DFT (PBE) predicts that K in Im-3m (remark: doubtful) has an average linear CTE at 300 K of 53.71 ppm/°C, an overall Grueneisen parameter (T = 300 K) of 1.093, an isobaric heat capacity at 300 K of 26.67 J/(mol K) and an entropy at 298.15 K of 61.98 J/(mol K). As measured, it has a linear thermal expansion coefficient of 83 10⁻⁶/K (at STP), a Grüneisen parameter of 1.34 (293 K, from expansion), a heat capacity of 29.58 J/(mol K) (bcc, 298 K) and a standard entropy of 64.7 J/(mol K) (298.15 K, evaluated compilation).